Calculated properties

Calculations on CaSc3Rh4 in R-3m with r2SCAN yield a reflectance (450 nm) of 30 %, a reflectance (550 nm) of 50 %, a reflectance (633 nm) of 60 % and a reflectance (650 nm) of 61 %.

Calculations on Sc3AlO in P63/mmc with r2SCAN yield a formation energy of -1.54 eV per atom.

Calculations on the anticotunnite cesium sulfide (101)/monoclinic hafnium oxide (10-1) heterointerface with r2SCAN+rVV10 with HSE06 band edges yield a valence offset (film less substrate) of 1.69 eV and a conduction offset (film less substrate) of -0.75 eV.

In experiments on NiBr2 (R-3m), the volume is 24.21 Å³/atom (diffraction). Calculations on nickel bromide in Pa-3 with PBEsol (remark: not the ground state; doubtful) yield a volume of 19.1 Å³ per atom.

Calculations on MnScInSe3 in Cmcm with r2SCAN+rVV10 yield a field gradient Vzz (Mn) of -4.48 ×10²¹ V/m², a field gradient's asymmetry (Mn) of 0.02, a quadrupole coupling size (Mn) of 35.7 MHz, a highest NQR line (Mn) of 10.7 MHz, a field gradient Vzz (Sc) of 2.14 ×10²¹ V/m² and a field gradient's asymmetry (Sc) of 0.05.

With HSE06, we obtain for BaMnSnSb in Cmcm a volume of 30.8 Å³ per atom.

With HSE06 + SOC, we obtain for SrBiO3 in C2/m a undoped Seebeck coefficient (600 K) of -296 μV/K and a undoped Seebeck coefficient (900 K) of -204 μV/K.

Calculations on RhCoCdAl in F-43m with MACE-MPA-0 (machine-learned potential) (remark: without LO-TO splitting) yield a highest zone-center phonon frequency of 247 cm⁻¹.

Calculations on ZrTi2Mn in Immm with r2SCAN yield a volume of 16.7 Å³ per atom.

Calculations on Cu3Au-type VIr3(111) with a cubic ZrRh3(111) overlayer with r2SCAN+rVV10 yield a work of separation of 5.87 J/m², a shortest distance across of 2.61 Å and a contact potential of -0.877 eV.

With r2SCAN, we obtain for SrZrN2 in R-3m a calculated least direct gap of 1.13 eV.

With a dielectric-dependent hybrid + SOC, we obtain for the β-Al1.25In0.25Ga0.5O3/β-Al0.5In0.25Ga1.25O3 heterojunction on β-Al0.75Ga1.25O3(001) an electron barrier from the first layer into the second of -0.514 eV, a calculated first layer's gap of 6.040 eV and a calculated second layer's gap of 5.264 eV.

With HSE06, we obtain for rhombohedral Lu6MoO12 in R-3 a calculated least direct gap of 3.49 eV.

When MnO2 (P42/mnm) is measured, the ordered moment is 2.34 μB (for Mn). Calculations on MnO2 in P42/m with HSE06 yield a sizes of the largest moments within atomic spheres (Mn) of 2.70 μB.

Calculations on Sr2NiRhIn4 in Amm2 with r2SCAN yield a wavelength (dip in reflectance) of 510 nm and a reflectance (dip in reflectance) of 44 %.

With r2SCAN with HSE06 band edges, we obtain for Cl on S's site in Sr3B2S6 in C2/c (site 8f at 0.22 0.31 0.78) a unpaired electrons (charge +1) of 0.00, a unpaired electrons (charge 0) of 1 and a unpaired electrons (charge -1) of 0.00.

Calculations on NaCuSc2Se4 in Cmcm with r2SCAN yield an electron mass (along a) of 0.37 m_e, an electron mass (along b) of 1.7 m_e and an electron mass (along c) of 12 m_e.

With r2SCAN, we obtain for Na3Cd2HfO6 in C2/m a formation energy of -1.99 eV per atom.

With HSE06, we obtain for Rb3CeAc3O8 in R-3m a calculated band gap of 4.18 eV.

With r2SCAN, we obtain for Nb2AuAl3 in P63/mmc a mean Bader charge (Nb) of 0.52 e and a mean Bader charge (Au) of -3.19 e.

With r2SCAN, we obtain for ZnAl2SiN4 in I-42m a net magnetic moment of 0.00 μB per atom.

Calculations on p-type transport in Cu3VSeS3 in R3m with r2SCAN + SOC (remark: The undoped crystal's own electrons and holes change the coefficient by 10 μV/K or more up to 10¹⁸ per cm³ at 900 K, and the second set's often at heavier doping and lower temperature too. Those values hang on the gap, and on giving electrons and holes the same relaxation time. r2SCAN usually makes a gap too narrow. HSE06 gives these bands a gap of 1.88 eV) yield a Seebeck coefficient at 900 K (doping 1e+18 per cm³) of 626 μV/K, a Seebeck coefficient at 900 K (doping 1e+19 per cm³) of 536 μV/K, a Seebeck coefficient at 900 K (doping 1e+20 per cm³) of 341 μV/K and a Seebeck coefficient at 900 K (doping 1e+21 per cm³) of 157 μV/K.

Calculations on a calcium vacancy in orthorhombic calcium bismuth tantalate with r2SCAN with HSE06 band edges yield a transition level above valence band (-1/-2) of 0.86 eV and a transition level below conduction band (-1/-2) of 3.39 eV.

Calculations on SrRuSbO6 in P312 with r2SCAN yield an electrons per atom (filled shells, O 2p) of 5.0 and a band centre from the valence band top (filled shells, O 2p) of -2.75 eV.